First-principles data

Formula  Symmetry  Case  lab value  Theory  Result
zircon lutetium orthovanadate  -  under 3 GPa  -  PET-OMAD-S (machine-learned potential)  lowest optical phonon at the zone centre (negative if imaginary) 39.65 cm⁻¹
Al1 In2 P3  I-4m2, no. 119  -  -  PBEsol  lowest optical phonon at the zone centre (negative if imaginary) 63.32 cm⁻¹; mean lattice thermal conductivity at 300 K 30.00 W/(m K); lattice thermal conductivity across the c axis at 300 K 33.51 W/(m K); mean lattice thermal conductivity at 300 K with a single isotope of each element 30.08 W/(m K)
Ru3Cu  P-6m2  -  -  PET-OMAD-S (machine-learned potential)  lowest optical phonon at the zone centre (negative if imaginary) 111.0 cm⁻¹
InScN2  P-4m2  -  -  PET-OMAD-S (machine-learned potential)  lowest optical phonon at the zone centre (negative if imaginary) 154.8 cm⁻¹; mean lattice thermal conductivity at 300 K 56.05 W/(m K); lattice thermal conductivity across the c axis at 300 K 65.70 W/(m K); lattice thermal conductivity along the c axis at 300 K 36.77 W/(m K); mean lattice thermal conductivity at 300 K with a single isotope of each element 56.34 W/(m K)
blue gold (AuIn2)  -  (111) in-plane biaxial strain of +2%  -  PET-MAD-S 1.6 (machine-learned potential)  lowest optical phonon at the zone centre (negative if imaginary) 102.3 cm⁻¹
layered LiRhO2  R-3m, no. 166  +1.6% axial strain in the [11-20] direction  -  PBEsol  lowest optical phonon at the zone centre (negative if imaginary) 112.9 cm⁻¹
tin dioxide  C222_1, no. 20  -  -  LDA  lowest optical phonon at the zone centre (negative if imaginary) -61.42 cm⁻¹
D022 titanium trialuminide  -  +1.6% axial strain in the [001] direction  TiAl3 (I4/mmm): resistivity = 20 μΩ cm (film, approximate value)  PBEsol  lowest optical phonon at the zone centre (negative if imaginary) 195.3 cm⁻¹; resistivity from phonons at 300 K (in the basal plane) 9.335 μΩ cm; resistivity from phonons at 300 K (along c) 10.56 μΩ cm; electron-phonon coupling constant λ 0.159; electrons' mean free path at 300 K 15.97 nm
hcp Ag  P63/mmc  +1% biaxial strain in the (0001) plane  -  GFN1-xTB (tight binding)  lowest optical phonon at the zone centre (negative if imaginary) 70.15 cm⁻¹
ordered PbS0.25Se0.75  P-6m2, no. 187  -  -  PBEsol  lowest optical phonon at the zone centre (negative if imaginary) 26.79 cm⁻¹
Ba2SbVO6  Amm2  -  -  PET-OMat-S (machine-learned potential)  lowest optical phonon at the zone centre (negative if imaginary) -119.9 cm⁻¹
ordered Hg0.5Zn0.5S0.875Se0.125  P3m1, no. 156  -4.5% strain along [0001], no Poisson relaxation  -  PET-OMat-S (machine-learned potential)  lowest optical phonon at the zone centre (negative if imaginary) 17.78 cm⁻¹
mercury sulfide  P6_3mc, no. 186  -  -  PET-OMAD-S (machine-learned potential)  lowest optical phonon at the zone centre (negative if imaginary) 18.29 cm⁻¹
hexagonal close-packed lutetium  -  -  -  AM05  lowest optical phonon at the zone centre (negative if imaginary) 71.32 cm⁻¹
SbAl3As4  P-43m  -  -  PBEsol  lowest optical phonon at the zone centre (negative if imaginary) 33.09 cm⁻¹
AlB2-type magnesium diboride  -  (11-20) in-plane biaxial strain of -1.6%  unstrained MgB2 (P6/mmm): electron–phonon coupling constant = 0.89 (polycrystal, 87.7% dense, by McMillan's formula, McMillan formula with Tc = 39 K)  PBEsol  lowest optical phonon at the zone centre (negative if imaginary) 354.8 cm⁻¹; electron-phonon coupling constant λ 0.560; electrons' mean free path at 300 K 21.58 nm